DFT results

crystal, space group, case, theory, remark, result, expt.
LaAuCu2, -, "(11-20) film, about 9 Å thick (on the ordered crystal's own axes)", PBEsol, -, workfunction 3.78 eV, -
CsLuO2, P6_3/mmc, -, LDA, -, lowest ω_opt(Γ) (< 0 if imaginary) 35.51 cm^-1, -
NiO8Se2Sr, R-3, -, r²SCAN+U, -, Sr phonon band center 88 cm^-1; Ni phonon band center 214 cm^-1; Se phonon band center 340 cm^-1; O phonon band center 453 cm^-1, -
LaNi10Si2, P4/nmm, -, r2SCAN, -, average QTAIM atomic volume of La 18.0 Å3; average QTAIM atomic volume of Ni 11.7 Å3; average QTAIM atomic volume of Si 11.4 Å3, -
C10H15Cl2N3Zn, P-1, -, r²SCAN+rVV10 shifted to the HSE06 gap, -, direct optical absorption onset E_onset at 1 μm⁻¹ 3.81 eV; theoretical E_onset − E_g 0.11 eV; direct optical absorption onset E_onset at 10 μm⁻¹ 4.35 eV; direct contribution to the absorption coefficient at 589 nm 0.00 per μm; theoretical maximum power conversion efficiency of a 0.5 μm thick solar cell from direct absorption 0.3 %, -
AgAsCO, P2_1/m, -, rVV10, -, reciprocal of the direction-averaged inverse hole effective mass 0.450 m₀; arithmetic mean of the Voigt and Reuss shear moduli 6.29 GPa; E_VRH 16.41 GPa; Poisson's ratio (Voigt–Reuss–Hill average) 0.304, -
BaSr3S4, P4/mmm, -, r²SCAN+rVV10, -, lattice vibrational free energy at 50 K 28 meV/atom; lattice vibrational free energy at 100 K 24 meV/atom; lattice vibrational free energy at 200 K 3 meV/atom; lattice vibrational free energy at 298 K -28 meV/atom; lattice vibrational free energy at 600 K -168 meV/atom; lattice vibrational free energy at 1000 K -413 meV/atom, -
amorphous Al45Si43P12 oxide, -, -, r²SCAN+rVV10, a learned potential made the glass, harmonic c_V at 100 K 0.257 J g⁻¹ K⁻¹; harmonic c_V at 150 K 0.415 J g⁻¹ K⁻¹; harmonic c_V at 200 K 0.549 J g⁻¹ K⁻¹; harmonic c_V at 250 K 0.661 J g⁻¹ K⁻¹; harmonic c_V at 300 K 0.754 J g⁻¹ K⁻¹; harmonic c_V at 400 K 0.892 J g⁻¹ K⁻¹, -
CdAlF5, Immm, -, r2SCAN, -, median optical excitation energy 16.14 eV, -
AuAg2GeSe4, I-4, -, r2SCAN, -, electronic density of states near the Fermi level (within about 0.4 eV) 0.504 states/eV per atom, -
Ag2Al2NiRhTi2, F222, -, r2SCAN, -, formation energy per atom -0.30 eV per atom, -
Cl6Cs2CuLi, I4/mmm, -, r²SCAN+rVV10, -, Cs 5p electron count per atom (filled states) 6.0; centroid of the occupied Cs 5p PDOS (E_VBM = 0) -5.73 eV; Cu 3d electron count per atom (filled states) 9.3; centroid of the occupied Cu 3d PDOS (E_VBM = 0) -2.68 eV; Cl 3p electron count per atom (filled states) 5.6; centroid of the occupied Cl 3p PDOS (E_VBM = 0) -1.35 eV, -
Ag2Ga2TeS3, C2, "temperature: 600, bands: hse06, carriers: holes, doping: 19", phonons at Γ and the response to a field (r²SCAN), -, ε_s (AMSET input) 10.1; effective polar optical phonon energy 31 meV, -
AsInTeZn, R3m, In-site Sn (Sn_In), HSE06, -, transition level ε(+/0) measured from the VBM 1.01 eV; transition level ε(+/0) measured down from the CBM 0.00 eV, -
NbRhSi, Pnma, -, r2SCAN, -, percentage lattice strain Δa/a at 1% volume dilatation 0.35; percent change in lattice parameter b per 1% change in volume 0.35; linear strain along c (%) per 1% increase in volume 0.30, -
O6Sn2Zr, P-31m, -, r2SCAN, -, density ρ 6.411 g cm⁻³; average nearest-neighbor distance 2.074 Å; lattice parameter a 5.267 Å; cell parameter along the c axis 4.579 Å; average Sn-site bond length (6 nearest neighbors) 2.067 Å, -
AgGa6Mg, Cmmm, -, r2SCAN, -, imaginary part of the interband dielectric function at 3 eV 6.6; imaginary part of the interband dielectric function at 5 eV 1.7, -
VRh, P4/mmm, -, PBEsol, -, formation energy per atom -0.37 eV per atom, -
Cu2O5Sr2, Pbam, "neutral Cu vacancy (V_Cu), Cu-rich regime", r2SCAN, -, ΔE_f 3.00 eV, -
BeHg3S4, I-42m, (001) facet, RPBE, relaxed again to a volume 8% larger than its try's, E_ad of H using RPBE 0.53 eV, -
D024 HfPd3, -, -, RPBE, -, formation energy per atom -0.84 eV per atom, "formation enthalpy -354 kJ/mol (powder, direct synthesis calorimetry)"
tungsten dinitride, P6_422, -, r2SCAN, -, density ρ 5.65 g cm⁻³; formation energy with respect to competing phases 173 meV/atom; energy of cohesion 6.15 eV per atom, WN2 (hexagonal): density 7.7 g/cm³
FeS4Sc2, I4_1/amd, "neutral Sc vacancy (V_Sc), 28-atom supercell, elemental reference states", PET-OMat-S (machine-learned potential), -, ΔE_f 5.76 eV, -
GeNb8Sn2, C2/m, -, r2SCAN, -, cell volume per atom 18.4 Å^3/atom, -
C3Ta2Zr, Immm, -, r2SCAN, -, room-temperature resistivity 19.6 μΩ-cm, -
FrMnSe3Yb, Cmcm, -, r²SCAN+rVV10, -, ħω_p 1.12 eV; Fermi velocity v_F (rms) 1.54 ×10⁵ m/s; interconnect figure of merit ρλ 78.8 ×10⁻¹⁶ Ω m²; plasma frequency along the direction where it is lowest 0.18 eV; largest intraband plasma frequency 1.41 eV; product of bulk resistivity and mean free path (ρ_0λ) along the optimal axis 46.3 ×10⁻¹⁶ Ω m², -
ZrRuAg2, P4/mmm, -, PBEsol, -, lowest ω_opt(Γ) (< 0 if imaginary) 121.9 cm^-1; basal-plane ρ_e-ph at 300 K 14.75 μΩ-cm; c-axis resistivity due to electron-phonon scattering at 300 K 10.83 μΩ-cm; electron-phonon coupling constant λ 0.072; electron MFP at 300 K 40.27 nm, -
C9H18F3O3STe2, P-1, -, r²SCAN+rVV10, -, formation energy per atom -0.46 eV per atom, -
pyrochlore Mn2O7Y2, -, -, r²SCAN+U, -, "∂E_g/∂p 27.3 meV/GPa; theoretical volumetric deformation potential of the energy gap -5.61 eV; theoretical a_V (lowest direct gap) -6.22 eV; volume dependence of the magnetic moment, ∂ln m/∂ln V 0.63; modulus of hydrostatic compression 205 GPa", -
ZrInAl2, P4/mmm, -, r2SCAN, -, ρλ product along the least favorable axis 10.3 ×10⁻¹⁶ Ω m², -
KPCl6, F-43m, -, r²SCAN+rVV10, -, energy above the convex hull 29 meV/atom; energy of cohesion 2.70 eV per atom; density ρ 2.23 g cm⁻³, -
Ca2Cd2P3, C2/m, -, "an optimally tuned hybrid (PBE-based, with a spin-orbit correction)", -, theoretical optimally tuned hybrid-functional separation between the lowest direct gap and the fundamental gap 0.12 eV, -